Calculated properties

MgCr2SnO6 in R3 by DFT-PBEsol -> volume per atom 10.3 A^3/atom
hexagonal Fe$_{7}$C$_{3}$(0001) slab, terminated by 4 Fe over 3 Fe and, on the other side, terminated by 3 C over 3 Fe by DFT-r2SCAN -> γ$_{avg}$ 2.16 J/m2, average of the principal surface stresses (mean of both faces, tension positive) -1.1 N/m
monoclinic GaTe, mobile electrons by r2SCAN + spin-orbit coupling -> 900 K Seebeck coefficient when doped to 1e+18 carriers per cubic centimeter -657 μV/K, 900 K Seebeck coefficient when doped to 1e+19 carriers per cubic centimeter -461 μV/K, 900 K Seebeck coefficient when doped to 1e+20 carriers per cubic centimeter -272 μV/K, 900 K Seebeck coefficient when doped to 1e+21 carriers per cubic centimeter -126 μV/K
2H-CuAlO$_{2}$, at a temperature of 300 K by DFT-r2SCAN -> cubic anharmonicity of the forces at classical thermal amplitudes as a percentage of the harmonic term 14, four-phonon percentage of the total scattering rate of heat-carrying phonons 7, percentage contribution of tunneling to thermal conductivity 0.00
non-crystalline O$_{0.6}$Sc$_{0.4}$, P incorporated on the Sc site, site average, Fermi energy at the valence band edge, referenced to orthorhombic black P and hexagonal close-packed Sc by DFT-r2SCAN (remark: the same calculation in HSE06 failed its lab check; a learned potential made the glass) -> formation energy in charge state +2 0.00 eV, formation energy in charge state +1 3.75 eV, formation energy in charge state 0 5.74 eV, formation energy in charge state -1 9.68 eV
monoclinic C$_{3}$H$_{9}$ClSi in P2$_{1}$/m, No. 11, shear strain of +5.4% between the [001] and [010] directions by HSE06+D3 -> calculated smallest direct gap 7.231 eV, strain-induced change in total energy 0.322 meV atom⁻¹, tangential stress 0.192 GPa
tetragonal intermetallic Pd$_{12}$InSn$_{3}$ in P4/mmm, No. 123 by DFT-r2SCAN -> minimum Pd–Sn interatomic distance 2.80 Å, minimum Pd–Pd interatomic distance 2.82 Å, minimum Pd–In interatomic distance 2.83 Å
Fm-3m HfN(100) on Ibam SiSe2(110) by r2SCAN+rVV10 (remark: this method failed a lab check: work of separation) -> W$_{sep}$ 1.22 J/m2
tetragonal intermetallic Nb$_{2}$Ru in I4/mmm, No. 139 by PET-OMAD-S (machine-learned potential) -> bulk elastic modulus 206 GPa
tetragonal intermetallic ScHfZrRh in P4mm, No. 99 by DFT-r2SCAN -> magnetization M 0.18 Bohr magnetons per atom
rhombohedral TiTe$_{2}$ (titanium telluride) in R$\bar{3}$m, No. 166 by DFT-r2SCAN -> T$_{c}$ using a Morel–Anderson pseudopotential μ* of 0.10 0.19 K, T$_{c}$ using a Morel–Anderson pseudopotential μ* of 0.16 0.00 K
1T-FeI$_{2}$ by BLYP (remark: it relaxed far from the starting structure) -> local spin moment on Fe 3.46 μB; vs lab value: ordered moment = 3.7 μB (for Fe)